Calculated properties

Calculations on K4HCl3 in Pm-3m with DFT (PBEsol) yield a direction-averaged optical dielectric constant of 2.487, a Grüneisen coefficient at a temperature of 300 K of 1.724, a molar heat capacity at constant pressure and 300 K of 199.60 J/(mol K), an entropy at 298.15 K of 311.12 J/(mol K), a static refractive index n(0) averaged over directions of 1.577 and a Δn (ne − no) of 0.000. With DFT (PBEsol), we obtain for ZnAlInSe4 in I-4 a direction-averaged optical dielectric constant of 7.497, a direction-averaged CLTE at 300 K of 7.950 ppm/K, a Grüneisen coefficient at a temperature of 300 K of 0.595, a molar heat capacity at constant pressure and 300 K of 164.29 J/(mol K), an entropy at 298.15 K of 255.22 J/(mol K) and a static refractive index n(0) averaged over directions of 2.738. With DFT (PBEsol), we obtain for Ba4Se3S in Pm-3m a direction-averaged optical dielectric constant of 5.391, a direction-averaged CLTE at 300 K of 14.07 ppm/K, a Grüneisen coefficient at a temperature of 300 K of 1.499, a molar heat capacity at constant pressure and 300 K of 198.72 J/(mol K), an entropy at 298.15 K of 353.60 J/(mol K) and a static refractive index n(0) averaged over directions of 2.322. Calculations on YLuV2O8 in I-4m2 with DFT (PBEsol) yield a direction-averaged optical dielectric constant of 4.409, a direction-averaged CLTE at 300 K of 3.889 ppm/K, a Grüneisen coefficient at a temperature of 300 K of 0.687, a molar heat capacity at constant pressure and 300 K of 224.0 J/(mol K), an entropy at 298.15 K of 238.1 J/(mol K) and a static refractive index n(0) averaged over directions of 2.100. With DFT (PBEsol), we obtain for KRb3F4 in Pm-3m a direction-averaged optical dielectric constant of 2.113, a direction-averaged CLTE at 300 K of 36.24 ppm/K, a Grüneisen coefficient at a temperature of 300 K of 1.750, a molar heat capacity at constant pressure and 300 K of 202.80 J/(mol K), an entropy at 298.15 K of 313.60 J/(mol K) and a static refractive index n(0) averaged over directions of 1.454. With DFT (PBEsol), we obtain for Pb2MoWO8 in I-4 a direction-averaged optical dielectric constant of 5.306, a direction-averaged CLTE at 300 K of 14.95 ppm/K, a Grüneisen coefficient at a temperature of 300 K of 1.495, a molar heat capacity at constant pressure and 300 K of 240.8 J/(mol K), an entropy at 298.15 K of 324.8 J/(mol K) and a static refractive index n(0) averaged over directions of 2.303. With DFT (PBEsol), we obtain for α-CsCl in Pm-3m (at 3 GPa) a direction-averaged optical dielectric constant of 3.231, a direction-averaged CLTE at 300 K of 24.88 ppm/K, a Grüneisen coefficient at a temperature of 300 K of 1.856, a molar heat capacity at constant pressure and 300 K of 50.74 J/(mol K), an entropy at 298.15 K of 90.14 J/(mol K) and a static refractive index n(0) averaged over directions of 1.797. Experimentally, CsCl (CsCl type, Pm-3m) at ambient pressure has a heat capacity of 52.5 J/(mol K) (293 K). Experimentally, CsCl (Pm-3m) at ambient pressure has an electronic permittivity of 2.6 (square of refractive index), a linear thermal expansion coefficient of 55.5 10⁻⁶/K (298 to 573 K, thermomechanical analyser), a Grüneisen parameter of 1.97 (expansion), a standard entropy of 101.17 J/(mol K) (298 K) and a refractive index of 1.712 (at 300 nm). Calculations on SrBa3F8 in Pm-3m with DFT (PBEsol) yield a direction-averaged optical dielectric constant of 2.389, a direction-averaged CLTE at 300 K of 18.22 ppm/K, a Grüneisen coefficient at a temperature of 300 K of 1.700, a molar heat capacity at constant pressure and 300 K of 285.2 J/(mol K), an entropy at 298.15 K of 370.0 J/(mol K) and a static refractive index n(0) averaged over directions of 1.546.